Eu2NbMoN4 [P2/m] / PBE / maximum on-site magnetic moment: 6.32 μB / μ_0M_s: 1.44 T / magnitude of the spin polarisation P at the Fermi energy: 50 %
Nb2VN3 [Pmn21] / PET-MAD-S 1.6 (machine-learned potential) / ΔHf: -1.33 eV/atom
Ca2MgMoO6 [R3] / r²SCANh / ΔHf: -2.80 eV/atom
Mg3Zn2O5 [I4/mmm] / HSE06 / calculated smallest direct band-gap energy Eg,dir: 4.94 eV
AuO [I4_1/a] / r²SCAN+rVV10 / ΔHf: -0.01 eV/atom
InTe (indium monotelluride) [P6_3/mmc], sheet, thickness of 2 layers / HSE06 / calculated minimum vertical band gap: 1.668 eV [experimental value: InTe (P63/mmc): band gap 1.8 eV (film, 2 layers, scanning tunnelling spectroscopy)]
Cs3Au3Bi2 [R-3m] / r²SCAN+rVV10 / cell volume per atom: 36.8 Å3/atom
γ-titanium aluminide, biaxially strained by -1.5% in the (001) plane / PBEsol / lattice strain perpendicular to the (001) planes: 1.687 %
TiSiSe [P4/nmm] / LDA / frequency of the lowest Γ-point optical mode (negative values denote imaginary frequencies): 143.6 cm-1
K3Au3P2 [R-3m] / G0W0 with the Wannier-Mott model (from r²SCAN) / G0W0-BSE energy of the first direct exciton: 1.88 eV
ThPtAsN [P4/nmm] / r²SCAN / crystal density: 11.61 g/cm^3 / ΔE vs. competing phases: 8 meV per atom / crystal binding energy relative to isolated atoms: 6.10 eV/atom / DOS at the Fermi level: 0.38 per eV per atom
Cs2Co3As4 [Ibam] / the learned potential PET-OMATPES, at its own relaxed structure and not DFT's / V0 (MLIP-relaxed structure): 24.36 Å3/atom / E_f (MLIP energies, MLIP-relaxed geometries): -0.328 eV/atom / MLIP energy above competing phases (MLIP-relaxed structures): 93 meV per atom